| crystal | space group | theory | atomic volume [Å^3/atom] | measured |
|---|---|---|---|---|
| orthorhombic Ca2Ge | #62 | GGA-PBEsol | 27 | Ca2Ge (P63mc): volume = 31.39 Å³/atom (diffraction) |